Y6C2AsS3 (space group C2/m) by r2SCAN -> volume 20 Å³/atom
LiYbMn$_{2}$P$_{2}$ (space group P-3m1) by BEEF-vdW (remark: not the ground state; doubtful) -> volume 14 Å³/atom
Ca$_{2}$LuRuO$_{6}$ (space group C2/m) by SevenNet-0 (machine-learned potential) -> volume 13 Å³/atom
Ni$_{6}$AlSi (space group P4/mmm) by r2SCAN -> volume 11 Å³/atom
AgGa$_{2}$Te$_{4}$ (space group P-42m) by r2SCAN+rVV10 -> volume 31 Å³/atom
B4C2SeS (space group I-4) by MACE-MPA-0 (machine-learned potential) -> volume 10 Å³/atom
RbPbSb (space group Pnma) by r2SCAN+rVV10 -> volume 38 Å³/atom
TiWCo$_{9}$Cu (space group R3m) by r2SCAN (remark: doubtful) -> volume 11 Å³/atom
Zr3P (space group Cmcm) by r2SCAN -> volume 20 Å³/atom
AlPS$_{4}$ (space group I222) by rev-vdW-DF2 -> volume 24 Å³/atom [expt.: AlPS4 (P222): volume = 23.99 Å³/atom (diffraction)]
Cu$_{4}$ZrO$_{4}$ (space group P2/c) by r2SCAN -> volume 14 Å³/atom
KHg4Bi3 (space group P4/mmm) by r2SCAN -> volume 33 Å³/atom
Cs$_{2}$MoF$_{5}$ (space group P4/mmm) by r2SCAN+D3(BJ)-ATM (remark: not the ground state) -> volume 23 Å³/atom
Ga$_{4}$BP$_{5}$ (space group R3m) by r2SCAN+SOC -> volume 19 Å³/atom
FeNiPd$_{14}$ (space group Amm2) by r2SCAN -> volume 15 Å³/atom
In$_{16}$Ga$_{15}$Si$_{2}$P$_{31}$ (space group Pm) by HSEsol -> volume 22 Å³/atom
Mg$_{3}$Sc$_{4}$Al (space group P4/mmm) by HSE06 -> volume 22 Å³/atom
RaTcH$_{9}$ (space group P6$_{3}$/mmc) by r2SCAN -> volume 11 Å³/atom
Ca$_{4}$TiO$_{5}$ (space group P1) by r2SCAN+U -> volume 13 Å³/atom
Pb$_{3}$P$_{4}$ (space group P-43m) by r2SCAN -> volume 28 Å³/atom
coesite (SiO$_{2}$) (space group C2/c) by PET-MAD-S 1.6+D3(BJ) (machine-learned potential) -> volume 11 Å³/atom [expt.: volume = 11.39 Å³/atom (diffraction)]
HfZr$_{2}$PdNi$_{3}$Sb$_{4}$ (space group Pm) by PBEsol -> volume 19 Å³/atom
SrPb$_{2}$Bi (space group P4/mmm), +0.8% biaxial strain in the (110) plane by HSE06 -> volume 32 Å³/atom
Al$_{6}$MoWCo$_{4}$ (space group I4/mmm) by PBEsol -> volume 12 Å³/atom
WFe22B6 (space group F-43m) by r2SCAN -> volume 10 Å³/atom
Lu$_{3}$Si$_{5}$N$_{9}$O (space group Pbcm) by SevenNet-0 (machine-learned potential) -> volume 12 Å³/atom
RbBiCu$_{2}$F$_{8}$ (space group I422) by r2SCAN -> volume 15 Å³/atom
Ba$_{2}$Zr$_{7}$O$_{16}$ (space group R-3) by r2SCAN -> volume 13 Å³/atom
Zr$_{6}$CAs (space group R-3) by LDA -> volume 19 Å³/atom
HfPt$_{2}$SSe$_{5}$ (space group P3m1) by vdW-DF3-opt1 -> volume 21 Å³/atom
columbite-type CaNb$_{2}$O$_{6}$ by r2SCAN+D3 -> volume 12 Å³/atom [expt.: volume = 12.41 Å³/atom (diffraction)]
ScAuGa$_{5}$ (space group P4/mmm) by r2SCAN -> volume 18 Å³/atom